compound & space group & case & functional & remark & result & lab value \\
\hline
CsBaTmCl6 & P-31c & - & r²SCAN+rVV10 & - & CBM effective mass 0.54 m0 & - \\
Cr3PtP4 & Pm & - & r2SCAN & - & calculated bandgap energy 0.00 eV & - \\
CsV2WO8 & P-3m1 & - & r²SCAN+U & - & mean atomic volume 18.4 A^3/atom & - \\
Mg2Ir5ZnB2 & P4/mbm & - & r2SCAN & - & relative change in cell parameter a (%) for a relative volume change of 1% 0.37; percent change in lattice parameter c per 1% change in volume 0.27 & - \\
Y2MnAsO8 & I-4m2 & (100) face, film thickness 7.1 Å & r2SCAN & - & γ_surf 0.64 J/m² & - \\
gold diantimonide & Pa-3 & - & r2SCAN & - & phonon energy ħω below which 50% of the resistivity ρ(77 K) arises 7.1 meV & - \\
cubic gallium nitride & - & gallium vacancy hopping, ion charge: 3, path: the easiest & HSE06 on a learned potential's paths & - & migration energy 2.13 eV & - \\
In2Ga3As3S3 & Pmm2 & electrons & r²SCAN with spin–orbit coupling & - & (S²σ/τ)_max at T = 300 K 1.8 ×10¹⁰ W/(m K² s); (S²σ/τ)_max at T = 600 K 7.2 ×10¹⁰ W/(m K² s); (S²σ/τ)_max at T = 900 K 17 ×10¹⁰ W/(m K² s) & - \\
LiMg & P-6m2 & - & vdW-DF & - & mean atomic volume 21.5 A^3/atom & - \\
CaLaAsTe & R3m & - & r²SCAN+rVV10 & without LO-TO splitting & highest phonon wavenumber at q = 0 (without LO–TO splitting) 207 cm-1 & - \\
K2TiBr2Cl4 & I4/mmm & - & r²SCAN+rVV10 & - & effective mass of electrons in the (001) plane 3.9 m0; conduction-band effective mass along c 1.7 m0 & - \\
Hf2ZrIrCu2Al3 & Amm2 & - & r2SCAN & - & Hf-site Vzz -12.4 ×10²¹ V/m²; modulus of the hafnium nuclear quadrupole coupling e²Qq/h 1010 MHz; highest ν_NQR(Hf) 215 MHz; Zr-site Vzz -5.22 ×10²¹ V/m²; EFG asymmetry parameter η at the Zr site 0.02 & - \\
Sc3AlO & Cmcm & (130) surface, ending in Al over 3 Sc & r2SCAN & - & γ_surf 1.34 J/m² & - \\
Rb2TcBr2Cl4 & I4/mmm & - & r²SCAN+rVV10 & - & modulus of the technetium nuclear quadrupole coupling e²Qq/h 7.77 MHz; highest ν_NQR(Tc) 1.29 MHz; Br-site Vzz 31.4 ×10²¹ V/m²; EFG asymmetry parameter η at the Br site 0.00; modulus of the bromine nuclear quadrupole coupling e²Qq/h 234 MHz; highest ν_NQR(Br) 117 MHz & - \\
sylvanite (AgAuTe4) & - & - & r²SCAN+rVV10 & - & reflectivity at 450 nm 52 %; reflectivity at 550 nm 56 %; reflectivity at 633 nm 53 %; reflectivity at 650 nm 52 % & - \\
scheelite calcium tungstate & - & - & r2SCAN & - & incompressibility 85 GPa & bulk modulus = 74 GPa (scheelite, powder, ADXRD in diamond-anvil cell) \\
SrAu2SnSe4 & I222 & interstitial H & HSE06 & - & (+/-) level relative to the valence band maximum 0.43 eV; (+/-) level's depth below the conduction band minimum 0.88 eV & - \\
Gd2Ag2In & P4/mbm & - & LDA+U+SOC & - & calculated bandgap energy 0.00 eV & - \\
cadmium hydroxychloride & P6_3mc & - & r²SCAN+rVV10 & - & ρ_calc 4.65 g/cm3; E_coh 3.26 eV/atom & - \\
Mg2GaCrN4 & Pmn2_1 & - & r2SCAN & - & shear modulus μ 69.8 GPa; Young's modulus E 182 GPa; Poisson ratio 0.31; ρ_calc 4.00 g/cm3; bulk modulus 156 GPa; A^U 0.14 & - \\
Ca2IrSb2 & C2/m & 193Ir Mössbauer spectrum & r²SCAN+rVV10 & - & Ir Mössbauer shift δ (w.r.t. Ir metal) -0.32 mm/s & - \\
α-gallium phosphate & - & at T = 300 K & r2SCAN & - & third-order force as a percentage of the second-order force for classical thermal displacements 14 & - \\
YSc2Pt9 & P4/mmm & - & r2SCAN & - & N(E) within ~0.4 eV of EF 0.622 states/eV per atom & - \\
magnesium sesquicarbide & C2/m & point defect P_C, on the 4i (0.2, 0, 0.24) site & r²SCAN with HSE06 band edges & further charges may be stable & E_ZPL (hole capture, initial charge -1) 1.20 eV; Franck-Condon shift dFC for capture of a hole by a center of charge -1 0.66 eV; mean energy of the phonons coupled to hole capture by a centre of charge -1 66 meV; lower limit on the Huang–Rhys factor for hole capture by a center of charge -1 10.0; classical barrier height Eb for nonradiative h⁺ capture at q = -1 0.11 eV; PL peak position for radiative hole capture by the -1 charge state 0.55 eV & - \\
Sc4SbPTe2 & P2/m & - & r2SCAN & - & elastic modulus c44 58.5 GPa; elastic modulus c55 53.7 GPa; elastic modulus c66 48.5 GPa; elastic modulus c15 -12.8 GPa; elastic modulus c25 15.7 GPa; elastic modulus c35 0.6 GPa & - \\
BiScMoO6 & P-31c & - & r2SCAN & - & shear modulus μ 65.1 GPa; Young's modulus E 169 GPa; Poisson ratio 0.30; ρ_calc 6.24 g/cm3; bulk modulus 132 GPa; A^U 0.61 & - \\
FeHfCl6 & C2/c & - & r²SCAN+U+rVV10 shifted to the HSE06 gap & - & refractive index at 13° from [001] at a wavelength of 589 nm 1.92; refractive index n at 14° from [100] (λ = 589 nm) 1.96; n (E ∥ b, λ = 589 nm) 1.96 & - \\
Ca3MgSn2 & Ibam & - & r2SCAN & - & mean phonon frequency ⟨ω⟩ for Ca atoms 146 cm-1; mean phonon frequency ⟨ω⟩ for Mg atoms 188 cm-1; mean phonon frequency ⟨ω⟩ for Sn atoms 95 cm-1 & - \\
YSO & P2_1/c & point defect O_i & DD-RSH-CAM & - & (2+/+) level relative to the valence band maximum 1.54 eV; (2+/+) level's depth below the conduction band minimum 6.64 eV; (+/0) level relative to the valence band maximum 2.00 eV; (+/0) level's depth below the conduction band minimum 6.18 eV; (0/2-) level relative to the valence band maximum 4.19 eV; (0/2-) level's depth below the conduction band minimum 3.99 eV & - \\
Ca2BiMnO6 & Cmc2_1 & - & r²SCAN+U & - & net magnetic moment μ 0.20 μ_B/atom & - \\
Fe2GaO2(BO3) & Pbam & - & r²SCAN+U & - & calculated bandgap energy 1.73 eV & - \\
Sr4Al6WO16 & I-43m & - & r²SCAN shifted to the HSE06 gap & - & photon energy at which the direct absorption coefficient reaches 10 μm⁻¹ 6.51 eV; 589 nm absorption coefficient due to k-conserving transitions 0.00 per μm; ideal PCE at 0.5 μm absorber thickness (direct transitions only) 0.0 % & - \\